Simulation summary

- silver tetrachloroaluminate (space group Pmn21): DFT-r2SCAN net magnetic moment 0.0 μB/atom
- B2AsSb (space group R3m), under uniaxial strain of -1.5% in the [0001] direction: PET-OMat-S+D3(BJ) (machine-learned potential) energy relative to the unstrained cell 3.182 meV/atom, uniaxial stress, positive in tension -4.129 GPa
- CuLu2Si3 (space group Fmmm): DFT-PBE formation energy -0.6 eV/atom
- GaCuBr4 (space group P-42c): DFT-HSE06 calculated least direct gap 2.97 eV
- InScZnS4 (space group Imma): DFT-r2SCAN density 3.97 g/cm³, energy above competing phases 20 meV/atom, cohesive energy 4.14 eV/atom
- boron nitride (space group F-43m), P = 16 GPa: PET-OMat-S (machine-learned potential) volume 6 Å³/atom; vs lab value: BN (F-43m) at ambient pressure: volume = 5.91 Å³/atom (diffraction)
- AlPdMg (space group Pnma), pH: 7: a Pourbaix diagram (r²SCAN, with tabulated energies of ions and oxides) driving force to decompose in water at pH 7 and 1.23 V 4.65 eV per atom, share of its atoms other than O and H that dissolve or leave as gas at pH 7 and 1.23 V 33 %, volume of the solids with oxygen that it turns into at pH 7 and 1.23 V, over its own 1.4
- hafnium nitride bromide (space group Pmmn): derived from perturbation theory for the dielectric response (r²SCAN) birefringence within the layers 0.142
- MgTiTeO6 (space group P312): DFT-r2SCAN density 4.88 g/cm³, energy above competing phases 56 meV/atom, cohesive energy 5.11 eV/atom
- Pt3K2S4 (space group Fddd): DFT-PBEsol density 6.27 g/cm³
- FeCdF4 (space group P2/c): r²SCAN+U volume 13 Å³/atom
- silicon(IV) sulfide (space group P41212): DFT-PBEsol volume 21 Å³/atom; vs lab value: SiS2 (I-42d): volume = 21.34 Å³/atom (diffraction)
- B8P7N (space group P3m1): DFT-PBEsol (remark: doubtful) static dielectric constant 10
- Mo2TaWN2 (space group P4mm): DFT-r2SCAN volume 12 Å³/atom
- PbTeBr6 (space group R-3): r²SCAN+rVV10 density 5.09 g/cm³, energy above competing phases 51 meV/atom, cohesive energy 2.41 eV/atom
- famatinite (Cu3SbS4), P = 8 GPa: DFT-PBEsol lattice constant a 5.198 Å, lattice constant c 10.35 Å, density 5.234 g/cm³, mean distance to the nearest neighbour 2.225 Å, shortest distance from S to its first shell of neighbours 2.199 Å, longest distance from S to its first shell of neighbours 2.404 Å; vs lab value: Cu3SbS4 (I-42m) at ambient pressure: a = 5.38 Å (X-ray powder photographs); Cu3SbS4 (famatinite, I-42m) at ambient pressure: density = 4.635 g/cm³ (300 K)
- Th3Pt5 (space group P-62m): DFT-r2SCAN Fermi velocity 4.72 10⁵ m/s
- Li8TiS6 (space group P63cm): DFT-r2SCAN net magnetic moment 0.0 μB/atom
- Rh3Mo (space group P-6m2): DFT-PBEsol density 12.06 g/cm³, mean distance to the nearest neighbour 2.669 Å, lattice constant a 2.719 Å, lattice constant c 8.704 Å, mean distance from the Rh site to its 12 nearest neighbours 2.706 Å
- cadmium(II) telluride, +1.2% biaxial strain parallel to (001): HSE06@PBE calculated band gap 1.4 eV; vs lab value: unstrained CdTe (F-43m): band gap = 1.51 eV (single crystal, 300 K, optical absorption)
- VTiO4 (space group Cmmm), neutral vacancy on the O sublattice (next to 2 Ti and 1 V), 24-atom host supercell, chemical potentials taken from the elemental phases: DFT-PBEsol formation energy 4.3 eV
- CdSiAs2 (space group Pna21): r²SCAN+rVV10 density 5.08 g/cm³, energy above competing phases -44 meV/atom, cohesive energy 3.25 eV/atom; vs lab value: CdSiAs2 (chalcopyrite, I-42d): density = 5.12 g/cm³ (from lattice constants)
- solid solution of 5% Ge in Si grown at 900 °C and containing 10^20.41 B dopant atoms per cm³: r²SCAN log10 of the holes per cm³ 20.41, acceptor level 0.0264 eV
- Ag3Na3As2 (space group R-3m): DFT-PBE volume 24 Å³/atom